First-principles data

When Bi4As2S3 (P-3m1) is calculated with r²SCAN+rVV10 shifted to the HSE06 gap, the computed energy difference ΔE (absorption onset minus band gap) is 0.26 eV, the lowest photon energy with direct absorption coefficient α_dir ≥ 10 μm⁻¹ is 1.38 eV, the α_dir(589 nm) is 80 per μm and the η_max of an ideal 0.5 μm thick solar cell (direct transitions only) is 23.7 %.

When the Cs3LaBr6(100) surface (C2/c) (1.5 Cs (out of 2 Cs) termination above 2 Br and, on the other side, 0.5 Cs (out of 2 Cs) termination above 3 Br, Cs, La, Cs, 3 Br, 2 Cs and 2 Br) is calculated with r²SCAN+rVV10, the surface energy averaged over both terminations is 0.24 J m-2 and the mean tensile surface stress τ (in-plane average) is 0.0 N/m.

We ran r2SCAN on Mg6IrIn2 (Immm) and found that its spectral reflectance R(λ) at 450 nm is 67 %, its spectral reflectance R(λ) at 550 nm is 63 %, its spectral reflectance R(λ) at 633 nm is 59 % and its spectral reflectance R(λ) at 650 nm is 58 %.

We ran HSE06 on orthorhombic CuGeO3 and found that its computed minimum direct band gap is 3.87 eV. Measurements on CuGeO3 (dehydrated dioptase type, R-3) find a band gap of 3.47 eV (powder, 300 K, UV-VIS reflectance).

When aluminum incorporated on the tin sublattice (Al_Sn) in inverse spinel Mg2SnO4 (Imma) is calculated with r²SCAN with HSE06 band edges (remark: further charges may be stable), the ZPL of the conduction-band-to-defect transition (initial charge state 0) is 2.46 eV, the E_rel (e⁻ capture at q = 0) is 1.27 eV, the average phonon energy ⟨ħω⟩ for electron trapping at a defect of charge 0 is 60 meV, the lower bound on the electron–phonon coupling strength (Huang–Rhys S) for electron capture at defect charge 0 is 21.1, the classical barrier height E_b for radiationless electron capture at defect charge 0 is 0.28 eV and the emission maximum assuming radiative electron capture by a center of charge 0 is 1.19 eV.

When Cu2CdIn2Se5 (Cm) (at 300 kelvin) is calculated with r²SCAN+rVV10, the 50% thermal conductivity accumulation frequency at 100 nm grain size is 36 cm^-1 and the 90% thermal conductivity accumulation frequency at 100 nm grain size is 88 cm^-1.

When P-3m1 Li2CeP2(0001) on R-3m Bi2Se3(0001) is calculated with r²SCAN+rVV10, the work of separation (WoS) is 0.418 J m-2, the minimum atom–atom distance between film and substrate is 2.62 angstrom and the interfacial dipole shift is -1.01 eV.

We ran r²SCAN with HSE06 band edges on a tungsten-on-zinc antisite defect (W_Zn) in cation-ordered wurtzite Zn3WN4 (Wyckoff position 4b at (0.25, 0.33, 0.5)) and found that its (1+/0) charge transition level above the VBM is 2.55 eV, its (1+/0) charge transition level below the CBM is 1.30 eV, its (0/1−) charge transition level above the VBM is 2.71 eV, its (0/1−) charge transition level below the CBM is 1.13 eV and its (1−/2−) charge transition level above the VBM is 3.21 eV.